DFT results

Re2FeAl (Pmmm) by r²SCAN => density of states within about 0.4 eV of the Fermi level 0.711 states/eV per atom, spin polarisation near the Fermi level -17.97 %, largest spin moment on one atom 2.556 μB
TcU3Tl3S8 (R-3m, No. 166) by r²SCAN+rVV10 => magnetic moment 0.0 μB/atom
tetragonal scheelite BiVO4 (I41/a), interstitial O by r²SCAN with HSE06 band edges => zero phonon line (hole capture at charge -1) 1.99 eV, relaxation energy (hole capture at charge -1) 1.94 eV
Ag2PbPuCl8 (P-1) by r²SCAN+rVV10 => energy above hull 47 meV/atom, cohesive energy 3.41 eV/atom, density 4.83 g/cm³, formation energy with spin-orbit coupling -1.421 eV/atom
R-3m RbHoSe2(0001) on I-42m Cu2CdSnTe4(101) by r²SCAN+rVV10 with HSE06 band edges (remark: 4f levels left out) => valence offset (film less substrate) 0.0866 eV, conduction offset (film less substrate) 2.14 eV
Ag2SbS3 (Immm, No. 71) by r²SCAN => field gradient Vzz (Ag) -0.97 ×10²¹ V/m², field gradient's asymmetry (Ag) 0.02, field gradient Vzz (Sb) -0.95 ×10²¹ V/m², field gradient's asymmetry (Sb) 0.75, quadrupole coupling size (Sb) 12.5 MHz, highest NQR line (Sb) 3.45 MHz
h-BN by r²SCAN+rVV10 => field gradient Vzz (B) 2.91 ×10²¹ V/m², field gradient's asymmetry (B) 0.00, quadrupole coupling size (B) 2.86 MHz, highest NQR line (B) 1.43 MHz, field gradient Vzz (N) -0.133 ×10²¹ V/m², field gradient's asymmetry (N) 0.00 [experiment: quadrupole coupling 2.922 MHz (for B, for ¹¹B, at room temperature, by nuclear quadrupole resonance, on a flake about 30 nm thick)]
Ca2Sn3O8 (C2/m) by HSE06 with spin-orbit coupling where it matters, at 300 K => density-of-states mass of the electrons in HSE06 0.38 mₑ